We ran r2SCAN+rVV10 on a NiSi(111)/Li3TaO4(001) junction and found that its d_min (film–substrate) is 1.73 Å and its interface dipole potential step ΔV is 0.73 eV.

When FeIrPtGa [F-43m, no. 216] is calculated with SevenNet-0 (machine-learned potential) (remark: doubtful: the cell is unstable against strain in DFT), the elastic stiffness constant C11 is 151.9 GPa, the elastic stiffness constant C12 is 221.3 GPa and the elastic stiffness constant C44 is -117.3 GPa.

We ran hybrid DFT (HSE06) on Cs2NaNbSe4 [I-42m] and found that its calculated min. direct gap is 2.616 eV.

We ran DFT (r2SCAN) on a (100)-oriented surface of Ba2MgGe2O7 [P-421m, no. 113] (O-terminated, with Ba beneath) and found that its O surface-atom displacement along the outward normal, referenced to the slab center is -0.10 Å.

We ran HSE03 on the (001) surface of Y5Bi4S [I4/m] (6.1 Å film) and found that its calculated E_gap is 0.0 eV.

When Ta11Cr [Cmmm] (at 12 GPa) is calculated with DFT (r2SCAN), the V/N is 17 Å^3/atom.

When green phase Y211 is calculated with r2SCAN0, the spin magnetic moment of Cu is 0.75 μB. Experimentally, it has an ordered moment of 0.55 μB (orthorhombic Pnma, for Cu, neutron diffraction).

We ran DFT (r2SCAN) on HfNbRh6 [P-6m2, no. 187] and found that its interband contribution to ε2 at 0.5 eV is 56, its interband contribution to ε2 at 0.75 eV is 41, its interband contribution to ε2 at 1 eV is 35, its interband contribution to ε2 at 1.25 eV is 32, its interband contribution to ε2 at 1.5 eV is 31 and its interband contribution to ε2 at 2 eV is 34.

When Rb2Sn2O3 [R-3m, no. 166] is calculated with DFT (r2SCAN), the G is 22.6 GPa, the Young's modulus of elasticity is 54.1 GPa, the Poisson's ratio ν is 0.20, the crystallographic density Dx is 4.65 g/cm³, the bulk modulus of elasticity is 26.8 GPa and the universal anisotropic index is 1.3.

We ran r2SCAN+U on Rb3WF7 [P4/mbm, no. 127] and found that its density-of-states mass of conduction electrons is 28 mₑ, its conduction-band effective DOS at 300 K is 3.7e+21 cm⁻³, its energy difference from the first conduction band to the next with the same spin is 0.00 eV, its energy separation to the opposite-spin conduction band minimum is 0.95 eV, its mh* is 17 mₑ and its mdh* is 13 mₑ.

We ran r2SCAN+rVV10 on Cs3RuCl7 [P4/mbm, no. 127] and found that its ruthenium electric field gradient (Vzz) is 22.3 ×10²¹ V/m², its ηQ(Ru) is 0.05, its unsigned quadrupole coupling constant (QCC) of Ru is 248 MHz and its highest zero-field quadrupole resonance frequency of the Ru nuclei is 74.4 MHz.

We ran r2SCAN+rVV10 on RbK5Bi2 [P3m1] and found that its Bi 6p orbital occupancy per atom is 4.7 and its occupied Bi 6p band center relative to the valence band maximum is -0.35 eV.

When ScZrRh2 [Fm-3m, no. 225] is calculated with PET-OMat-S (machine-learned potential), the G_VRH is 28.15 GPa, the E_VRH is 79.46 GPa, the elastic stiffness constant C11 is 163.4 GPa, the elastic stiffness constant C12 is 142.5 GPa, the elastic stiffness constant C44 is 53.24 GPa and the Poisson's ratio (Voigt–Reuss–Hill average) is 0.411.

We ran DFT (r2SCAN) on Y2ScIn [Imm2, no. 44] and found that its In 5p orbital occupancy per atom is 2.5 and its In 5p-band center vs. EF (occupied states) is -1.93 eV.

We ran r2SCAN+rVV10 on CaPb2US6 [P21/c] and found that its uranium electric field gradient (Vzz) is 2.94 ×10²¹ V/m² and its ηQ(U) is 0.95.

When Lu2Ni12As7 [P-6, no. 174] is calculated with DFT (r2SCAN), the B0 is 163 GPa.

When Zr_Nd in NdEr3S6 [P21/m, no. 11] is calculated with r2SCAN with HSE06 band edges (remark: further charges may be stable), the zero-phonon line for hole capture in charge state 0 is 1.47 eV, the relaxation energy for hole capture in charge state 0 is 0.30 eV, the average phonon energy for hole capture in charge state 0 is 29 meV, the lower-bound Huang-Rhys factor for capture of a hole by the defect with charge 0 is 10.1, the classical nonradiative hole-trapping barrier (defect charge 0 before capture) is 1.16 eV and the emission peak energy for radiative hole capture in charge state 0 is 1.17 eV.

We ran r2SCAN+rVV10 on H2SeO4 [P212121, no. 19] and found that its convex hull distance ΔE_hull is 19 meV per atom, its E_coh is 3.46 eV per atom and its crystallographic density Dx is 3.18 g/cm³. As measured, H2SeO4 (P212121) has a density of 2.95 g/cm³ (288 K).

We ran DFT (r2SCAN) on SmPtGa [Pnma] and found that its unscreened Drude plasma energy is 3.81 eV, its lowest principal unscreened plasma frequency is 3.12 eV, its lowest plasmon frequency is 14.30 eV, its localised surface plasmon Q factor (−ε1/ε2) for 633 nm light is 0.30, its solar absorptance αs (opaque) is 40 % and its fraction of daylight transmitted by a 10-nm-thick film is 35 %.

We ran hybrid DFT (HSE06) on double perovskite Sr2CrSbO6 [I4/m, no. 87] and found that its calculated minimum direct band gap is 3.54 eV and its calculated Eg (with SOC) is 3.49 eV.

We ran DFT (r2SCAN) on ordered CaMg1.5Zn0.5 [P63/mmc, no. 194] and found that its B0 is 35 GPa.

When Al3Te5 [P21/c] is calculated with DFT (r2SCAN), the V/N is 33 Å^3/atom.

When Y5Ti3N8 [R-3m, no. 166] is calculated with DFT (r2SCAN), the net spin moment is 0.0 Bohr magnetons per atom.

We ran r2SCAN+rVV10 shifted to the HSE06 gap on RaSn3S4 [Pm, no. 6] and found that its calculated blueshift of the absorption onset from the bandgap is 0.01 eV, its energy at which direct absorption first reaches 10 per micrometre is 2.20 eV, its direct absorption coefficient at 589 nm is 7.4 per μm and its limiting efficiency of a 0.5-micrometre-thick solar cell based on the direct absorption spectrum is 31.9 %.

When a (11-20)-oriented surface of LiDySe2 [R-3m, no. 166] (4.0 Å film) is calculated with PBEsol+D3(BJ)+U, the net spin moment is 1.2 Bohr magnetons per atom.

We ran DFT (r2SCAN) on Rb2HgPdF6 [Fm-3m, no. 225] and found that its net spin moment is 0.0 Bohr magnetons per atom.

When amorphous B12C79H9 (mass density 2.801 g cm⁻³) is calculated with r2SCAN+rVV10 (remark: a learned potential made the glass; the glass is under strong stress), the isochoric specific heat capacity from harmonic phonons at 100 K is 0.0805 J/(g K), the isochoric specific heat capacity from harmonic phonons at 150 K is 0.211 J/(g K), the isochoric specific heat capacity from harmonic phonons at 200 K is 0.379 J/(g K), the isochoric specific heat capacity from harmonic phonons at 250 K is 0.563 J/(g K), the isochoric specific heat capacity from harmonic phonons at 300 K is 0.747 J/(g K) and the isochoric specific heat capacity from harmonic phonons at 400 K is 1.08 J/(g K).

We ran hybrid DFT (HSE06) on Pb2Ge3HgTe6 [C2/m] (on the lattice of Pb2Sn3HgTe6) and found that its electronic DOS in a window of about ±0.4 eV centered on the Fermi energy is 0.297 states/eV per atom.

We ran MGGAC on Rb2LaBiS4 [P2/m] and found that its directional harmonic mean hole mass ⟨1/mh*⟩⁻¹ is 0.768 mₑ.

We ran r2SCAN+rVV10 on Pb(111) on PbWO4(001) (scheelite structure) and found that its interface spacing is 2.84 Å.

When Cu2PtO5 [C2/c, no. 15] is calculated with r2SCAN+U, the nearest-neighbour Cu–O distance is 1.89 Å and the nearest-neighbour Pt–O distance is 1.92 Å.

When Ag5GaAl6 [C2/m] is calculated with DFT (r2SCAN), the N(EF) is 0.28 per eV per atom.